AgTeCl6 (Fm-3m) by r²SCAN → volume per atom 32.6 Å³/atom
Gd2SnO5 (Cm) by r2SCAN+rVV10 → volume per atom 13.6 Å³/atom
LaCr7O12 (Im-3) by MACE-MPA-0 (machine-learned potential) → volume per atom 10.6 Å³/atom
MnCr2IrO8 (Cmmm) by r2SCAN+U → volume per atom 9.8 Å³/atom
Zr2S (P-3m1) by PET-MAD-S 1.6 (machine-learned potential) → volume per atom 20.3 Å³/atom
body-centered cubic elemental potassium by optPBE-vdW → volume per atom 71.0 Å³/atom; vs measured: volume = 72.23 Å³/atom (78 K, diffraction)
CsLiFeCl4 (P-1) by r2SCAN+U+rVV10 → volume per atom 25.0 Å³/atom
Gd4BiSbO4 (P4/mmm) by GGA-PBEsol → volume per atom 19.9 Å³/atom
Rb3(O2)F2 (Immm) by r²SCAN → volume per atom 21.8 Å³/atom
YPtGa6 (P4/mmm) by r²SCAN → volume per atom 18.4 Å³/atom
Cu7Zn5 (Cm) by r²SCAN → volume per atom 12.3 Å³/atom
Co8InGaAl6 (Fmmm) by MACE-MPA-0 (machine-learned potential) → volume per atom 12.1 Å³/atom
Rh2Si (Pnma) by r²SCAN → volume per atom 13.1 Å³/atom
B3N2P (I-4m2), -1.5% equibiaxial strain in (110) by PET-MAD-S 1.6 (machine-learned potential) → volume per atom 7.4 Å³/atom
Na2LiNpCl8 (P2/m) by r2SCAN+U → volume per atom 27.3 Å³/atom
MgCN2 (magnesium carbodiimide) (R-3m), +0.5% equibiaxial strain in (11-20) by SevenNet-0 (machine-learned potential) → volume per atom 11.3 Å³/atom
Mg6Te5Se (C2/m), -2.4% uniaxial strain along [010] by HSE → volume per atom 24.7 Å³/atom
ZrNi6In2Ga4 (P6/mmm) by r2SCAN+rVV10 → volume per atom 13.9 Å³/atom
Sr2Ag2Pd2ZnGe3 (P-4m2), superlattice, 1/1 stacking by HSE03 → volume per atom 20.9 Å³/atom
Gd3Ni2Pb (P-3m1) by r²SCAN → volume per atom 23.9 Å³/atom
Au2In2Sb (P-3m1), -3% strain applied along the [11-20] axis by GGA-PBEsol → volume per atom 23.4 Å³/atom
YSc2Al (P4/mmm) by r²SCAN → volume per atom 23.7 Å³/atom
NbVW (I4mm) by r2SCAN+rVV10 → volume per atom 15.5 Å³/atom
Li8YO6 (R-3) by r²SCAN → volume per atom 9.5 Å³/atom